{"compound": "FeCr₂O₄", "space_group": "I4₁/amd", "method": "r2SCAN+U", "remark": "without LO-TO splitting", "maximum zone-center phonon frequency (no LO-TO splitting) [cm⁻¹]": 680, "observed": "FeCr2O4 (Fd-3m): highest zone-centre phonon = 674 cm⁻¹ (single crystal, Raman)"}